crystal & space group & system & theory & remark & result & experiment \\
\hline
TiVGe & P4/nmm & +3.6% shear strain between [001] and [110] & r2SCAN+SOC & - & near-Fermi-level density of states (DOS, window half-width ≈ 0.2 eV) 0.533 states/eV per atom; ΔE vs. the undeformed cell 5.651 meV atom⁻¹; shear stress τ 3.362 GPa & - \\
3R-NbSe2 & R3m & - & GFN1-xTB (tight binding) & doubtful: it relaxed to a cell whose proportions differ from the given one's by over 8% & minimum optical phonon frequency ω_min at the Γ point (imaginary modes negative) 94.60 cm-1 & - \\
tetragonal AlMg30CuO32 & P4/mmm & - & r2SCAN meta-GGA & - & theoretical band gap 1.84 eV & - \\
monoclinic KCsC4N6 & C2/c & - & r2SCAN meta-GGA & - & Cs-projected mean phonon frequency 53 cm-1; K-projected mean phonon frequency 111 cm-1; C-projected mean phonon frequency 829 cm-1; N-projected mean phonon frequency 550 cm-1 & - \\
orthorhombic MoNbB2 & Pmc21 & - & r2SCAN meta-GGA & - & imaginary dielectric function ε2 (interband only) at 3 eV 15; imaginary dielectric function ε2 (interband only) at 5 eV 14 & - \\
tetragonal Ta3Si2 (221) surface & P4/mbm & - & r2SCAN meta-GGA & - & electron work function 4.33 eV & - \\
rhombohedral LaRbS2 & R-3m & at 300 K & r2SCAN+rVV10 & - & lattice thermal conductivity along the a axis within a single 100 nm grain 3.1 W m⁻¹ K⁻¹; lattice contribution to the thermal conductivity along b within one grain of size 100 nm 3.1 W m⁻¹ K⁻¹; κL ∥ c (within one 100 nm grain) 1.5 W m⁻¹ K⁻¹ & - \\
tetragonal ZnAs2 & P43212 & Hg_Zn center, 1 in 16 & DFT-LDA & - & theoretical largest Eg near the Fermi energy 0.694 eV; theoretical highest occupied to lowest unoccupied eigenvalue gap 0.694 eV & undoped ZnAs2 (P21/c): band gap = 1.05 eV (a direct gap, at an unstated temperature, from exciton absorption spectra) \\
monoclinic Ti5O2 & C2/c & - & r2SCAN meta-GGA & - & Ti 3d partial density of states at the Fermi level per eV per Ti atom 0.50; O 2p partial density of states at the Fermi level per eV per O atom 0.024 & - \\
orthorhombic SnRh2Ce & Amm2 & - & r2SCAN meta-GGA & - & intensity reflection coefficient at 450 nm 57 %; intensity reflection coefficient at 550 nm 57 %; intensity reflection coefficient at 633 nm 56 %; intensity reflection coefficient at 650 nm 56 % & - \\
tetragonal Lu2Ba3O6 & I4/mmm & - & r2SCAN+D3(BJ)-ATM & - & theoretical band gap 2.75 eV & - \\
orthorhombic Ta3GeC & Cmcm & - & the Boltzmann equation for a metal (on r2SCAN's electron-phonon coupling, with PBEsol's spin-orbit correction) & - & conduction-electron mean free path at room temperature calculated with r2SCAN plus any correction for spin-orbit interaction 4.4 nm; r2SCAN electron-phonon resistivity at room temperature, SOC-corrected where applicable 50.87 μΩ-cm; electrical resistivity of a square nanowire 8 nm wide at room temperature (r2SCAN, with any SOC correction) 42.5 μΩ-cm; Drude momentum relaxation time of electrons at room temperature in r2SCAN, with any spin-orbit coupling correction included 8.7 fs; electrical resistivity anisotropy ratio (max/min) 2.89; intrinsic (phonon-limited) resistivity along the easy transport direction at room temperature 30.84 μΩ-cm & - \\